Task: estimate the r²SCAN result for BaZnO$_{2}$ (P3$_{1}$21, trigonal).
Answer: 300 K volume 16.99 A^3/atom, density at 300 K 5.73 g/cm3, static bulk modulus 93 GPa, B(0 K) 91 GPa, B(300 K) 89 GPa and C$_{p}$(300 K) 87.6 J/(mol K)
Experiment gives BaZnO2 (P3121) a volume of 16.84 Å³/atom (diffraction).

Q: What does r²SCAN give for W$_{2}$N (P6$_{3}$/mmc, hexagonal)?
A: The 300 K volume is 12.19 A^3/atom, the density at 300 K is 17.33 g/cm3, the static bulk modulus is 372 GPa, the B(0 K) is 367 GPa, the B(300 K) is 364 GPa and the C$_{p}$(300 K) is 63.9 J/(mol K).
Experiment gives W2N (cubic, Fm-3m) a density of 17.7 g/cm³.